DFT results

Experiment gives HfGa3 (I4/mmm) a formation enthalpy of -169 kJ/mol (by direct synthesis calorimetry).
Task: estimate the r²SCAN result for D022 HfGa3 (space group I4/mmm).
Answer: ΔE$_{f}$ -0.41 eV per atom

Q: What does r²SCAN give for Ca$_{2}$Pd$_{5}$Au$_{2}$In (space group P4/mbm, no. 127)?
A: The ΔE$_{f}$ is -0.61 eV per atom.

Q: What does HSE give for W$_{3}$Se$_{2}$Te$_{4}$ (space group P$\bar{6}$m2, no. 187) (remark: doubtful: it includes the strain energy of another functional's geometry)?
A: The ΔE$_{f}$ is -0.26 eV per atom.

Task: estimate the r2SCAN+rVV10 result for Ca2SnGeTe4 (space group Cmmm).
Answer: ΔE$_{f}$ -1.01 eV per atom